{"compound": "tetrafluorophosphorane", "space_group": "P21/c, No. 14", "method": "r2SCAN+rVV10", "CBM effective mass [mₑ]": 2.90}
{"compound": "chalcopyrite CdSnAs2", "space_group": "I-42d", "method": "RPBE", "shear modulus of a randomly oriented polycrystal [GPa]": 22.1, "E_iso [GPa]": 56.4, "aggregate Poisson's ratio": 0.277, "single-crystal elastic constant C11 [GPa]": 61.9, "single-crystal elastic constant C12 [GPa]": 32.0, "single-crystal elastic constant C13 [GPa]": 32.6, "experimental value": "Young's modulus 75 GPa"}
{"compound": "In4Ca9N", "space_group": "I4/m, No. 87", "method": "r²SCAN", "In 5s PDOS per atom integrated over occupied states": 1.6, "normalized first moment of the occupied In 5s projected density of states about EF [eV]": -5.22, "In 5p PDOS per atom integrated over occupied states": 3.4, "normalized first moment of the occupied In 5p projected density of states about EF [eV]": -1.09, "N 2p PDOS per atom integrated over occupied states": 4.9, "normalized first moment of the occupied N 2p projected density of states about EF [eV]": -2.25}
{"compound": "Ir5MgY2B2", "space_group": "P4/mbm, No. 127", "method": "r²SCAN", "volume-specific absorption cross-section σ_abs/V of a small sphere in H₂O (400–700 nm) [μm²/μm³]": 14, "volume-specific absorption cross-section σ_abs/V of a small sphere in H₂O (700–1350 nm) [μm²/μm³]": 5.0}
{"compound": "PbCs2F4", "space_group": "I4/mmm, No. 139", "method": "r²SCAN", "E above hull [meV atom⁻¹]": 12, "cohesion energy [eV atom⁻¹]": 3.84, "calculated density [g cm⁻³]": 5.26, "formation energy E_f calculated with spin–orbit coupling (SOC) [eV atom⁻¹]": -2.688}
{"compound": "ZnCuS2", "space_group": "R3m, No. 160", "method": "r²SCAN", "bulk modulus [GPa]": 83}
{"compound": "orthopyroxene magnesium metagermanate", "system": "-1.5% biaxial strain in the (001) plane", "method": "HSE", "remark": "without LO-TO splitting", "ω_max(Γ) [1/cm]": 938, "experimental value": "unstrained MgGeO3 (Pbca): highest zone-centre phonon 903 cm⁻¹ (powder, micro-Raman spectroscopy)"}
{"compound": "Pna21 MgSiN2(010) with a R-3m KYS2(10-14) overlayer", "method": "r2SCAN+rVV10", "ideal work of separation (W_sep) [J/m²]": 0.80, "minimum atom–atom distance between film and substrate [Å]": 2.27, "interface dipole potential step ΔV [eV]": -0.10}
{"compound": "Ru3Sr2O8", "space_group": "C2/m, No. 12", "method": "r2SCAN shifted to the HSE06 gap", "calculated E_onset − Eg [eV]": 0.08, "photovoltaic efficiency limit of a 0.5 μm film from direct optical transitions [%]": 22.2}
{"compound": "MoWS2Te2", "space_group": "P21/m, No. 11", "method": "DFT-LDA", "density of states N(E) averaged over approximately EF ± 0.4 eV [states/eV per atom]": 0.332}
{"compound": "MnAgO2", "space_group": "C2/m, No. 12", "system": "-2% biaxial strain in the (100) plane", "method": "GGA-PBEsol", "remark": "not the ground state", "density of states N(E) averaged over approximately EF ± 0.2 eV [states/eV per atom]": 0.135, "near-EF spin polarization [%]": 19.80, "maximum atom-resolved spin moment [Bohr magnetons]": 3.283, "strain energy [meV atom⁻¹]": 5.895, "mean in-plane stress σ∥ (positive = tensile) [GPa]": -3.973}
{"compound": "Nb3S4", "space_group": "P-3m1, No. 164", "method": "r2SCAN+rVV10", "intensity reflection coefficient at 450 nm [%]": 40, "intensity reflection coefficient at 550 nm [%]": 35, "intensity reflection coefficient at 633 nm [%]": 38, "intensity reflection coefficient at 650 nm [%]": 40}
{"compound": "Sb(SeO3)F", "space_group": "P21/m", "system": "electrons", "method": "HSE06 with spin–orbit coupling", "Seebeck coefficient α for a doping density of 1e+18/cm³ at 300 K [μV K⁻¹]": -662, "Seebeck coefficient α for a doping density of 1e+19/cm³ at 300 K [μV K⁻¹]": -464, "Seebeck coefficient α for a doping density of 1e+20/cm³ at 300 K [μV K⁻¹]": -271, "Seebeck coefficient α for a doping density of 1e+21/cm³ at 300 K [μV K⁻¹]": -102}
{"compound": "B-type lutetia", "method": "r²SCAN", "G [GPa]": 77.4, "tensile modulus [GPa]": 202, "lateral contraction ratio ν": 0.30, "calculated density [g cm⁻³]": 10.3, "bulk modulus (K) [GPa]": 169, "universal anisotropy index A^U": 0.81, "experimental value": "Lu2O3 (Ia-3): Young's modulus 178 GPa (ceramic), density 9.41 g/cm³, bulk modulus 144 GPa (powder, equation of state); Lu2O3 (Mn2O3 type, Ia-3): shear modulus 69.31 GPa (polycrystal, 293 K, 96% dense, resonance), Poisson's ratio 0.287 (polycrystal, 293 K, 96% dense, resonance)"}
{"compound": "Ca3MgS4", "space_group": "P4/mmm", "method": "r²SCAN", "phonon contribution to the Helmholtz free energy (T = 50 K) [meV atom⁻¹]": 37, "phonon contribution to the Helmholtz free energy (T = 100 K) [meV atom⁻¹]": 34, "phonon contribution to the Helmholtz free energy (T = 200 K) [meV atom⁻¹]": 20, "phonon contribution to the Helmholtz free energy (T = 298 K) [meV atom⁻¹]": -6, "phonon contribution to the Helmholtz free energy (T = 600 K) [meV atom⁻¹]": -125, "phonon contribution to the Helmholtz free energy (T = 1000 K) [meV atom⁻¹]": -342}
{"compound": "CuYbAs2", "space_group": "P4/nmm, No. 129", "method": "r²SCAN", "formation energy from the elements [eV atom⁻¹]": -0.8}
{"compound": "Bi3TeBr7", "space_group": "P3m1, No. 156", "method": "r2SCAN+rVV10", "CBM effective mass [mₑ]": 0.43}
{"compound": "Ba3CaRhO6", "space_group": "R-3c", "method": "r²SCAN", "formation energy from the elements [eV atom⁻¹]": -2.5}
{"compound": "ScPdAgZn", "space_group": "F-43m", "method": "r²SCAN", "interband ε2 averaged over 800–2500 nm": 33}
{"compound": "ZnIr2Ge2", "space_group": "P-4c2, No. 116", "system": "(111) facet", "method": "r²SCAN", "remark": "may be polar", "surface energy σ [J/m²]": 1.7}
{"compound": "Ir2Rb3H9", "space_group": "P63/mmc, No. 194", "method": "r²SCAN", "G [GPa]": 9.1, "tensile modulus [GPa]": 23.6, "lateral contraction ratio ν": 0.29, "calculated density [g cm⁻³]": 4.70, "bulk modulus (K) [GPa]": 19.2, "universal anisotropy index A^U": 0.43}
{"compound": "Zn4NbTi", "space_group": "F-43m, No. 216", "method": "SCAN", "density of states N(E) averaged over approximately EF ± 0.2 eV [states/eV per atom]": 1.004}
{"compound": "neptunium monotelluride", "space_group": "Pm-3m, No. 221", "method": "r2SCAN+rVV10", "unscreened plasma energy of the conduction electrons [eV]": 2.78, "energy of the lowest plasmon mode [eV]": 14.98, "solar absorptance of an opaque sample [%]": 63, "visible light transmittance of a 10 nm film [%]": 45, "interband ε2 averaged over 800–2500 nm": 12}
{"compound": "spinel Rh2MgO4", "space_group": "Fd-3m, No. 227", "system": "(110) facet, terminated by a half layer of O over a half layer of Rh, a half layer of O and MgRhO2, from the bulk band edges", "method": "HSE", "VBM depth below vacuum [eV]": 6.5}
{"compound": "TlIn2O6H3", "space_group": "Pmn21, No. 31", "system": "(010) facet", "method": "HSE06, as a correction to r2SCAN+rVV10", "remark": "about 1.0 eV more on a face of like energy", "surface IP (HSE06, most stable facet) [eV]": 6.55, "E_vac − EC (HSE06) [eV]": 3.80}
{"compound": "Sn3CaTe4", "space_group": "R-3m, No. 166", "system": "(01-111) facet", "method": "r²SCAN", "ΔE_ads of undissociated H2 at the r²SCAN level [eV]": -0.11}
{"compound": "Al5Pt3Sr", "space_group": "Cmcm, No. 63", "method": "r²SCAN", "G [GPa]": 45.6, "tensile modulus [GPa]": 121, "lateral contraction ratio ν": 0.32, "calculated density [g cm⁻³]": 7.96, "bulk modulus (K) [GPa]": 112, "universal anisotropy index A^U": 0.53}
{"compound": "ZnAu2SiS4", "space_group": "Pmn21, No. 31", "method": "PET-OMAD-S+D3(BJ) (machine-learned potential)", "frequency of the lowest Γ-point optical mode (negative values denote imaginary frequencies) [1/cm]": 28.00}
{"compound": "TiPt2SiS6", "space_group": "C2/m, No. 12", "method": "r2SCAN+rVV10", "cell volume per atom [Å^3/atom]": 21}
{"compound": "Sr2CoScPO3", "space_group": "P4/nmm", "method": "r²SCAN", "current spin polarization [%]": 45}
{"compound": "Al2AuLa6", "space_group": "P-62m, No. 189", "method": "r²SCAN", "net spin magnetisation including spin-orbit coupling [μB per formula unit]": 0.42}
{"compound": "La3SbN2", "space_group": "Pmmn, No. 59", "method": "HSE06 with spin–orbit coupling", "intrinsic Seebeck coefficient at 300 K with DOS scattering [μV K⁻¹]": -187, "intrinsic Seebeck coefficient at 600 K with DOS scattering [μV K⁻¹]": -76, "intrinsic Seebeck coefficient at 900 K with DOS scattering [μV K⁻¹]": -30}